Computed values

YSc4AlN6 (Cm, No. 8) / r2SCAN / calculated maximum bandgap in the neighbourhood of the Fermi energy 0.641 eV / calculated gap between the highest occupied and lowest unoccupied levels 0.641 eV
Ag8BSe6 (Pmn2_1, No. 31) / r2SCAN / calculated Eg 0.0 eV
tetraindium triselenide (In4Se3) (Pnnm, No. 58), F incorporated on the Se sublattice, Wyckoff position 4g (0.34, 0.42, 0) / HSE06 / ε(+/0) − Ev 0.60 eV / Ec − ε(+/0) 0.00 eV
Rb5PuO6 (C2/m, No. 12) / r2SCAN / calculated Eg (direct) 2.39 eV / calculated E_gap with SO coupling 1.77 eV
CaBi3O6 (R-3, No. 148) / r2SCAN / shear modulus of elasticity 35 GPa / modulus of elasticity in tension 91 GPa
magnesium cyanamide (MgCN2) (R-3m, No. 166), +1% strain along the [0001] axis, no transverse cell relaxation / G0W0+BSE / lowest direct exciton binding energy 1.529 eV / RI at 589 nm (incl. excitons) 1.813
Sc3CrMn8 (P1, No. 1) / r2SCAN / cell volume per atom 17 Å³/atom
HfZrSi (P6_3/mmc, No. 194) / r2SCAN+rVV10 / cell volume per atom 18 Å³/atom
HgCd2Te2Se (Cmc2_1, No. 36), missing Se atom / DD-RSH-CAM / ε(2+/0) − Ev 0.71 eV / Ec − ε(2+/0) 0.63 eV
Zr2GeO6 (Pbcn, No. 60) / r2SCAN / theoretical density 6.05 g/cc / energy above the lowest-energy combination of other phases 49 meV atom⁻¹ / cohesive energy (E_coh) 6.65 eV per atom
SrZrO2S (P4mm, No. 99) / PBEsol / single-crystal elastic constant C13 74.52 GPa / single-crystal elastic constant C33 87.19 GPa / single-crystal elastic constant C44 30.42 GPa / Poisson's ratio (Voigt–Reuss–Hill average) 0.312 / polycrystalline longitudinal elastic wave velocity vl 5.735 km/s / transverse elastic wave velocity in the polycrystal 2.997 km/s
Ag2GaBSe4 (I-4) / r2SCAN / cell volume per atom 22 Å³/atom
Ti2Si (P4/nmm, No. 129) / PBEsol / cell volume per atom 15 Å³/atom
antiperovskite Sc3InN (Pm-3m, No. 221), -1% [111] uniaxial strain / HSE06 / calculated Eg 0.0 eV
FeB4 (Pnnm), (100) surface, ending in half a plane of Fe over B / r2SCAN / vertical relaxation of surface iron (negative towards the centre of the slab) -0.17 Å
HfFeBC (P4/nmm, No. 129) / r2SCAN / B–C nearest-neighbor distance 1.53 Å / Fe–B nearest-neighbor distance 2.11 Å / Hf–C nearest-neighbor distance 2.19 Å
Ca9In3N2 (P-3m1, No. 164) / r2SCAN / electron count per formula unit in the interstitial region 0.47
D019 Co3Pt (P63/mmc), dilute Si solute / r2SCAN (remark: it replaces Co) / solution energy at the solubility limit 0.74 eV / solute relaxation volume 1.0 Å³ per solute atom
Ba5Nb4O15 (P-3m1, No. 164), mobile electrons / HSE06 + SOC / thermopower at 600 K for a doping level of 1e+18 cm⁻³ -706 uV/K / thermopower at 600 K for a doping level of 1e+19 cm⁻³ -508 uV/K / thermopower at 600 K for a doping level of 1e+20 cm⁻³ -319 uV/K / thermopower at 600 K for a doping level of 1e+21 cm⁻³ -160 uV/K
delafossite copper aluminum oxide (R-3m, No. 166) / r2SCAN / cell volume per atom 10 Å³/atom; vs experimental value: volume 10.04 Å³/atom (diffraction)
ZrTa2O7 (C2, No. 5) / HSE06 / calculated Eg (direct) 4.80 eV
Y2Co(SO4)2(TeO3)2 (P-1, No. 2) / r2SCAN+U / number of 5p electrons per tellurium atom in filled states 1.9 / VBM-referenced center of mass of the occupied Te 5p partial DOS -4.49 eV / number of 3p electrons per sulfur atom in filled states 1.2 / VBM-referenced center of mass of the occupied S 3p partial DOS -7.00 eV / number of 2p electrons per oxygen atom in filled states 4.9 / VBM-referenced center of mass of the occupied O 2p partial DOS -3.36 eV
NbWPd2 (Pmmm, No. 47) / HSE06 / density of states N(E) averaged over approximately EF ± 0.2 eV 0.458 states/eV per atom
Co3Pd2Si5 (P4/mmm, No. 123) / PET-OMat-S (machine-learned potential) (remark: without LO-TO splitting) / maximum zone-center phonon frequency (no LO-TO splitting) 365 cm^-1
AlNb4Te4Se4 (F-43m, No. 216) / r2SCAN+rVV10 / 300 K effective density of valence-band states NV 4e+20 cm^-3 / spacing between the uppermost valence band and the next one of like spin 0.30 eV / magnitude of the VBM offset between spin channels 0.18 eV
Yb3SbIBr2 (P4/mmm, No. 123) / r2SCAN+rVV10 / EF-referenced center of mass of the occupied Sb 5p partial DOS -2.70 eV / number of 5p electrons per iodine atom in filled states 5.1 / EF-referenced center of mass of the occupied I 5p partial DOS -5.17 eV / number of 4p electrons per bromine atom in filled states 5.3 / EF-referenced center of mass of the occupied Br 4p partial DOS -5.60 eV
C9H10EuN3O9 (P-1, No. 2) / r2SCAN+rVV10 / net magnetization 0.2 μ_B/atom
barium hexafluorotitanate (BaTiF6) (R-3m, No. 166) / r2SCAN+D3(BJ) (remark: without LO-TO splitting) / maximum zone-center phonon frequency (no LO-TO splitting) 622 cm^-1
RbBiMnCl6 (P-31c) / r2SCAN+U+rVV10 / average net Bader charge per Rb atom 0.88 e / average net Bader charge per Bi atom 1.77 e / average net Bader charge per Mn atom 1.46 e / average net Bader charge per Cl atom -0.69 e
Cm ScAl3N4 (010) [wurtzite (11-20)] grown on Pca2_1 ZrO2 (210) / r2SCAN+rVV10 / work of interfacial separation 1.92 J m⁻² / shortest interfacial contact distance 1.80 Å / interface dipole -0.0198 eV
Ga(NO2)(NO3)4 (I-4, No. 82) / DD-RSH-CAM with spin-orbit coupling / calculated DD-RSH-CAM direct–fundamental gap difference Eg,dir − Eg 0.03 eV
Ba2Ag2CoO2Se2 (I4/mmm, No. 139) / SevenNet-l3i5 (machine-learned potential) / cell volume per atom 21 Å³/atom; vs experimental value: volume 19.85 Å³/atom (298 K, diffraction)